DFT results

Crystal	Space group	System	Theory	Result	expt.
ZrTaNi2Ge4	P4mm	-	PBEsol+DMFT	linear specific heat coefficient γ 20.608 mJ/(mol K²)	-
ordered Mg0.5Cd0.5Zn2Rh4Si	I4/mmm	-	PBEsol+DMFT	linear specific heat coefficient γ 7.144 mJ/(mol K²)	-
Ba3LaInS6	R-3c	-	r²SCAN+rVV10	phonon entropy at 50 K 48 J/(mol K); phonon entropy at 100 K 144 J/(mol K); phonon entropy at 200 K 295 J/(mol K); phonon entropy at 298 K 395 J/(mol K); phonon entropy at 600 K 581 J/(mol K); phonon entropy at 1000 K 720 J/(mol K)	-
barium yttrium nickel oxide BaYNiO4	Pnma	-	PET-OMat, harmonic, on a structure that the potential relaxed and DFT didn't	edge ratio ν_high/ν_low of the lowest-lying vibrational band gap predicted by an ML potential (1 for a gapless spectrum) 1.08; zero-point vibrational energy (ZPVE) from a machine-learning interatomic potential 48.8 meV/atom; vibrational entropy at 298 K from a machine-learning potential 172.2 J/(mol K)	-
barium manganese hafnium selenide Ba2MnHfSe5	Cmc2_1	-	r²SCAN+rVV10	phonon entropy at 50 K 58.5 J/(mol K); phonon entropy at 100 K 153.0 J/(mol K); phonon entropy at 200 K 286.2 J/(mol K); phonon entropy at 298 K 370.8 J/(mol K); phonon entropy at 600 K 524.7 J/(mol K); phonon entropy at 1000 K 639.0 J/(mol K)	-
scandium tantalum oxide Sc6TaO12	R-3	-	r2SCAN	phonon entropy at 50 K 19 J/(mol K); phonon entropy at 100 K 78 J/(mol K); phonon entropy at 200 K 228 J/(mol K); phonon entropy at 298 K 361 J/(mol K); phonon entropy at 600 K 650 J/(mol K); phonon entropy at 1000 K 882 J/(mol K)	-
iron boride FeB2	P6_3/mmc	-	PBEsol+DMFT	linear specific heat coefficient γ 3.555 mJ/(mol K²)	-
bismuth aluminum telluride BiAl2Te4	P4/nnc	-	r²SCAN+rVV10	constant-volume heat capacity at 50 K 80.5 J/(mol K); constant-volume heat capacity at 100 K 122.5 J/(mol K); constant-volume heat capacity at 200 K 154.7 J/(mol K); constant-volume heat capacity at 298 K 164.5 J/(mol K); constant-volume heat capacity at 600 K 172.2 J/(mol K); constant-volume heat capacity at 1000 K 173.6 J/(mol K)	-
rubidium copper chromium sulfide RbCu2CrS4	Ama2	-	r2SCAN	convex hull distance ΔE_hull 31 meV/atom; cohesive energy of the solid 3.75 eV per atom; total DOS at the Fermi energy 0.31 per eV per atom; unrenormalized Sommerfeld coefficient γ0 5.92 mJ/(mol K²); ρ_calc 3.58 g/cc	-
copper aluminum chromium telluride CuAlCr4Te8	F-43m	-	r²SCAN+rVV10	phonon entropy at 50 K 64 J/(mol K); phonon entropy at 100 K 188 J/(mol K); phonon entropy at 200 K 381 J/(mol K); phonon entropy at 298 K 508 J/(mol K); phonon entropy at 600 K 746 J/(mol K); phonon entropy at 1000 K 923 J/(mol K)	-
Sc-Zr-Zn compound Sc5ZrZn4	P4/mmm	-	r2SCAN	convex hull distance ΔE_hull 18 meV/atom; cohesive energy of the solid 3.49 eV per atom; total DOS at the Fermi energy 0.86 per eV per atom; unrenormalized Sommerfeld coefficient γ0 20.4 mJ/(mol K²); ρ_calc 4.89 g/cc	-
Eu2Ru2O7	Fd-3m	-	r2SCAN	convex hull distance ΔE_hull 0.0 meV/atom; cohesive energy of the solid 5.51 eV per atom; total DOS at the Fermi energy 0.99 per eV per atom; unrenormalized Sommerfeld coefficient γ0 25.7 mJ/(mol K²); ρ_calc 7.53 g/cc	-
lithium lead oxide Li2PbO3	C2/c	-	r2SCAN	constant-volume heat capacity at 50 K 21.0 J/(mol K); constant-volume heat capacity at 100 K 55.2 J/(mol K); constant-volume heat capacity at 200 K 102.6 J/(mol K); constant-volume heat capacity at 298 K 123.6 J/(mol K); constant-volume heat capacity at 600 K 142.2 J/(mol K); constant-volume heat capacity at 1000 K 147.0 J/(mol K)	-
platinum telluride PtTe2	R-3m	-	r²SCAN+rVV10	convex hull distance ΔE_hull 26 meV/atom; cohesive energy of the solid 4.11 eV per atom; total DOS at the Fermi energy 0.24 per eV per atom; unrenormalized Sommerfeld coefficient γ0 1.71 mJ/(mol K²); ρ_calc 9.19 g/cc; ΔHf (incl. SOC) -0.378 eV per atom	PtTe2 (P-3m1): formation enthalpy -0.28 eV/atom (powder, 298.15 K, calorimetry); PtTe2 (moncheite, P-3m1): density 10.16 g/cm³
Au-In compound Au5In	C2/m	-	r2SCAN	convex hull distance ΔE_hull 5 meV/atom; cohesive energy of the solid 3.34 eV per atom; total DOS at the Fermi energy 0.29 per eV per atom; unrenormalized Sommerfeld coefficient γ0 4.14 mJ/(mol K²); ρ_calc 16.82 g/cc; ΔHf (incl. SOC) -0.087 eV per atom	-
Ta3Ni2	I4/mmm	(110) surface, 4.5 Å film	PBEsol+DMFT	linear specific heat coefficient γ 16.935 mJ/(mol K²)	-